tetragonal La₂TaIr₃Si₄ (P-4m2, tetragonal) by DFT-r2SCAN → average volume per atom 18.3 A^3/atom
monoclinic Mn₂Br₃F (C2/m, monoclinic) by r2SCAN+U+rVV10 → average volume per atom 26.1 A^3/atom
orthorhombic Au₂HgSiS₂Se₂ (Fmm2, orthorhombic) by WC → average volume per atom 23.6 A^3/atom
monoclinic ZrTiSe₄ (P2/m, monoclinic) by optB88-vdW → average volume per atom 24.4 A^3/atom; vs experiment: volume = 23.13 Å³/atom (diffraction)
rhombohedral Na₃Sc₃ZrTe₈ (R-3m, rhombohedral) by r2SCAN+rVV10 → average volume per atom 29.9 A^3/atom
trigonal Bi₄As₂Se₃ (P-3m1, trigonal), uniaxially strained by +1.5% along [1-100] by HSE06+D3 → average volume per atom 28.0 A^3/atom
Cs2NaGdF6 (Fm-3m) by DFT-r2SCAN → average volume per atom 18.8 A^3/atom
tetragonal CuAlSi₂As₄ (I-4, tetragonal) by DFT-r2SCAN → average volume per atom 21.0 A^3/atom
monoclinic K₃VCl₇ (Cm, monoclinic) by r2SCAN+U+rVV10 → average volume per atom 27.9 A^3/atom
monoclinic In₂TiS₅ (C2/m, monoclinic) by r2SCAN+rVV10 → average volume per atom 22.3 A^3/atom
W8MoCd (C2/m) by DFT-r2SCAN → average volume per atom 16.3 A^3/atom
tetragonal La₄CuIn (P4/mmm, tetragonal) by BEEF-vdW → average volume per atom 31.8 A^3/atom
monoclinic HgIn₃F₃ (P2₁/m, monoclinic) by r2SCAN+rVV10 → average volume per atom 20.8 A^3/atom
rhombohedral Ba₂BiNbO₆ (R-3, rhombohedral), biaxial ε_∥ = +1%, (0001) plane by DFT-PBEsol → average volume per atom 15.7 A^3/atom
tetragonal PdCu₂In (P4/mmm, tetragonal) by MACE-MPA-0 (machine-learned potential) → average volume per atom 15.1 A^3/atom
tetragonal Cr₃Pt₁₂Al (P4/mmm, tetragonal) by DFT-PBEsol → average volume per atom 14.4 A^3/atom